DFT results

PET-OMAD-S (machine-learned potential) predicts that lithium metatantalate (LiTaO₃) (P6₃22, No. 182) has a volume of 10 Å³/atom. When LiTaO3 (R3c) is measured, the volume is 10.56 Å³/atom (diffraction).
r²SCAN gives RbGaH₄ (F4̄3m, No. 216) a density of 2.46 g/cm³, an energy above competing phases of 25 meV/atom and a cohesive energy of 2.39 eV/atom.
PBEsol predicts that gamma titanium monoaluminide (at 6 GPa) (remark: without LO-TO splitting) has a highest zone-center phonon frequency of 339 cm-1.
r²SCAN, harmonic gives Ruddlesden–Popper antiperovskite Li₇O₂Br₃ a lowest optical phonon at Γ (negative if imaginary) by r2SCAN of 76 cm⁻¹, a highest phonon at Γ without the LO shift by r2SCAN of 597 cm⁻¹, a lowest phonon among the waves that double the cell (negative if imaginary) by r2SCAN of 39 cm⁻¹, a most imaginary phonon (negative, or 0 if there is none) by r2SCAN of 0 cm⁻¹, a top of the phonon spectrum by r2SCAN of 615 cm⁻¹ and a mean phonon frequency by r2SCAN of 275 cm⁻¹.
HSE06 gives PbGeO₄ (Cmmm, No. 65) a calculated least direct gap of 1.03 eV.
PET-MAD-S 1.6 (machine-learned potential) predicts that HfMo₃N₄ (P6̄m2, No. 187) has an elastic constant C44 of 137.1 GPa, a Poisson's ratio (Hill average) of 0.272, a longitudinal speed of sound in a polycrystal of 6.619 km/s, a transverse speed of sound in a polycrystal of 3.703 km/s and an elastic Debye temperature of 563.3 K.
r²SCAN gives PbThSe (Cmcm) a volume of 28 Å³/atom.
r²SCAN gives rock-salt scandium monosulphide a volume of 18 Å³/atom. Measurements on ScS (Fm-3m) find a volume of 17.23 Å³/atom (diffraction).
r²SCAN+rVV10 gives AuMo₂S₄Br (Cmm2, No. 35) a net magnetic moment of 0.0 μB/atom.
LDA predicts that silver(I) nitrate (AgNO₃) (R3̄c, No. 167) (remark: doubtful) has a mean electron effective mass of 2.40 m_e.
PBE+D3(BJ) gives B2 MgAg (Pm3̄m, No. 221) (+3% biaxial strain in the (001) plane) a resistivity times mean free path, ρλ (in the basal plane) of 9.079 10⁻¹⁶ Ω m², a resistivity times mean free path, ρλ (along c) of 9.043 10⁻¹⁶ Ω m² and an energy relative to the unstrained cell of 7.732 meV/atom.
r²SCAN predicts that Lu₃BC₃ (Cmcm, No. 63) has a net magnetic moment of 0.0 μB/atom.
r²SCAN+rVV10 gives (ClO₂)RuF₆ (P2/c, No. 13) a density of 3.45 g/cm³, an energy above competing phases of -36 meV/atom and a cohesive energy of 3.24 eV/atom.
PBEsol+DMFT at 600 K, paramagnetic predicts that lutetium chromite (LuCrO₃) (R3c, No. 161) (double counting: following, kelvin: 600) has a gap of the paramagnet by DMFT of 2.5 eV, a paramagnet's largest lasting local moment along one axis by DMFT of 2.9 μB and a largest instantaneous local moment along one axis by DMFT of 3.05 μB.
PBE predicts that Cs2AgBiBr6 (Fm-3m) has a volume of 38 Å³/atom.
PBEsol predicts that WTiC2 (Pmm2) has a bulk modulus of 293 GPa.
HSE06 predicts that sodium cobalt diphosphate (Na₂CoP₂O₇) (C2/c, No. 15) has a formation energy of -2.2 eV/atom.
r²SCAN gives NaAgI2 (P3m1) a volume of 35 Å³/atom.
r²SCAN+rVV10 predicts that BiTeI (Pnma) has a formation energy of -0.3 eV/atom. In experiments on BiTeI (P3m1), the formation enthalpy is -82.58 kJ/mol (298 K, EMF data of Aliev and Babanly 2008).
r²SCAN predicts that Co₂Mn₃CrO₈ (R3̄m, No. 166) has a density of 5.27 g/cm³, an energy above competing phases of 22 meV/atom, a cohesive energy of 5.13 eV/atom and a states at Fermi level of 0.39 per eV per atom.
r²SCAN+rVV10 gives La2NiMnO6 (P63/mmc) a density of 6.61 g/cm³, an energy above competing phases of 493 meV/atom, a cohesive energy of 5.81 eV/atom and a states at Fermi level of 0.11 per eV per atom.
r²SCAN+U predicts that CaFe₁₁O₁₆ (Pm, No. 6) has a volume of 11 Å³/atom.
r²SCAN+U gives LiTl₂CrCl₆ (P3̄m1, No. 164) a formation energy of -1.5 eV/atom.
r²SCAN gives LaBeAl₃ (I4mm, No. 107) a formation energy of -0.4 eV/atom.
rev-vdW-DF2 predicts that HfSeS (P3m1) has a volume of 24 Å³/atom.
r²SCAN gives Y5HfCu6Si6 (P-31m) a formation energy of -0.7 eV/atom.
PBE gives rock-salt holmium mononitride a density of 10.25 g/cm³ and an energy above competing phases of -1322 meV/atom. In experiments on it, the density is 10.26 g/cm³ (cubic, theoretical).
LDA predicts that 211 MAX phase Nb₂AlC (+2.4% uniaxial strain along [0001]) has a calculated band gap of 0.0 eV. When unstrained Nb2AlC (MAX phase, P63/mmc) is measured, the band gap is 0 eV (a metal, no gap).
phonons alone in PBEsol, at 300 K predicts that LiPt2Al (P4/mmm) has a mean free path of electrons at 300 K of 32.0 nm.
r²SCAN predicts that LiSb(CO₃)₂ (R3̄, No. 148) has a net magnetic moment of 0.0 μB/atom.
PBE gives BaAuAl₂Ge (I4mm, No. 107) a density of 6.71 g/cm³, an energy above competing phases of -33 meV/atom, a cohesive energy of 3.67 eV/atom and a states at Fermi level of 0.30 per eV per atom.
r²SCAN+rVV10 predicts that Cs₂AuF₅ (P4/mmm, No. 123) has a density of 5.28 g/cm³ and a cohesive energy of 3.40 eV/atom.